compound & symmetry & system & method & remark & result & lab value \\
\hline
monoclinic BaZrSn2O7 & C2, #5 & - & HSE06 & - & formation energy -2.4 eV/atom & - \\
trigonal thulium oxysulfide (Tm2O2S) & P-3m1, #164 & - & r²SCAN & without LO-TO splitting & maximum zone-center phonon frequency (no LO-TO splitting) 495 cm-1 & - \\
cubic Ba2MgSeO6 & Fm-3m, #225 & (001)-plane biaxial strain: -1.2% & r²SCAN & - & energy at which optical absorption first reaches 10 per micrometre 6.364 eV; R at 589 nm 13.64 %; index of refraction at 589 nm 2.163; extinction coefficient at 589 nm 0.113; index of refraction at 193 nm 2.543; extinction coefficient at 193 nm 0.198 & - \\
monoclinic rubidium hexachloroantimonate(V) (RbSbCl6) & C2/c, #15 & - & r2SCAN+rVV10 & - & unsigned quadrupole coupling constant (QCC) of Sb 17.0 MHz; highest-frequency Sb NQR line 4.70 MHz & - \\
orthorhombic CaLaNi2Si4 & Amm2, #38 & - & PET-MAD-S 1.6 (machine-learned potential) & - & minimum optical phonon frequency ω_min at the Γ point (imaginary modes negative) 86.15 cm-1 & - \\
orthorhombic VCoRuRh & Pmmm, #47 & - & r²SCAN & - & average spin moment ms per Co site including the moments it induces 1.31 μB & - \\
tetragonal ZrPd14In & P4/mmm, #123 & - & r²SCAN & - & interband ε2 at 0.5 eV 79; interband ε2 at 0.75 eV 64; interband ε2 at 1 eV 47; interband ε2 at 1.25 eV 32; interband ε2 at 1.5 eV 29; interband ε2 at 2 eV 21 & - \\
glassy Ti0.51Pb0.4Nb0.09O1.645 & - & - & r2SCAN+rVV10 & a learned potential made the glass & optical relative permittivity ε_opt 5.12; total static dielectric constant 28.3 & - \\
Sc2WRh9 & P4/mmm & - & r²SCAN & - & hyperbolic window width 0.00 eV; average interband ε₂ between 800 and 2500 nm 56 & - \\
monoclinic Na3Ca2AmO6 & C2/m, #12 & - & r²SCAN & - & abs(m_spin) on Am (SOC) 3.80 μB; total ms (with SOC) 3.87 μB per formula unit & - \\
Fd-3m LiGa(110)/F-43m ScPtSb(110) stack & - & - & r2SCAN+rVV10 & - & closest atomic contact across the interface 2.57 Å; interfacial dipole shift 0.31 eV & - \\
glassy Ga0.5Hf0.5O1.75 & - & - & r2SCAN+rVV10 & a learned potential made the glass & optical relative permittivity ε_opt 3.94; total static dielectric constant 15.4 & - \\
tetragonal Zr2PtGe2 & P4/mbm, #127 & - & r²SCAN & - & electric field gradient (EFG) Vzz at zirconium nuclei -4.29 ×10²¹ V/m²; unsigned quadrupole coupling constant (QCC) of Zr 18.3 MHz; highest-frequency Zr NQR line 5.45 MHz; electric field gradient (EFG) Vzz at germanium nuclei -7.87 ×10²¹ V/m²; η of the EFG at Ge 0.57 & - \\
hexagonal ZrTiAs2 & P6_3mc, #186 & - & r²SCAN & - & 4d orbital population per Zr atom (occupied states) 3.1; centre of gravity of the occupied Zr 4d states with respect to the Fermi energy -3.02 eV; 3d orbital population per Ti atom (occupied states) 2.9; centre of gravity of the occupied Ti 3d states with respect to the Fermi energy -2.49 eV; 4s orbital population per As atom (occupied states) 1.5; centre of gravity of the occupied As 4s states with respect to the Fermi energy -11.67 eV & - \\
rhombohedral BaCrF6 & R-3m, #166 & external pressure of 12 GPa & CHGNet 0.3.0 (machine-learned potential) & without LO-TO splitting & maximum zone-center phonon frequency (no LO-TO splitting) 555 cm-1 & - \\
trigonal bismuth tellurium iodide (BiTeI) & P3m1, #156 & absolute temperature 300 K & r2SCAN+rVV10 & - & a-axis κph within one 100 nm crystallite 2.2 W/m-K; single-grain lattice thermal conductivity κl (b axis, 100 nm grain) 2.2 W/m-K; lattice contribution to the thermal conductivity along c within one grain of size 100 nm 0.47 W/m-K & - \\
monoclinic hafnium(IV) oxide & P2_1/c, #14 & - & SCAN & - & V/N 11 Å³/atom & volume = 11.53 Å³/atom (diffraction) \\
trigonal WMoTe2Se2 & P3m1, #156 & - & r2SCAN+rVV10 & - & Se c-axis RMS displacement at 298 K 0.073 Å; rms displacement of Se perpendicular to c at 298 K 0.079 Å & - \\
P4_2/mnm MnF2(101) with a Pmn2_1 Cu2ZnSiS4(110) overlayer & - & - & r2SCAN+rVV10 with HSE06 band edges & - & valence band offset (Cu2ZnSiS4 relative to MnF2) 1.44 eV; conduction band offset (Cu2ZnSiS4 relative to MnF2) -0.68 eV & - \\
trigonal Sr2PoBr2 & P-3m1, #164 & - & HSE06 & - & theoretical electronic band gap 3.3 eV & - \\
monoclinic In2HfCl2Br4 & C2/m, #12 & (0 0 1) slab, 17.9-Å-thick slab & HISS+SOC & - & theoretical minimum vertical band gap 4.146 eV & - \\
Sn9Si & I-4 & - & GAM & - & density of states within about 0.4 eV of the Fermi energy 0.097 states/eV per atom & - \\
BaAuVTe3 & P21/m & - & r2SCAN+rVV10 & - & ρλ figure of merit along the worst transport axis 424 ×10⁻¹⁶ Ω m²; current spin polarization 11 % & - \\
Ni2GaAs & P21/c & - & r²SCAN & - & V/N 13 Å³/atom & - \\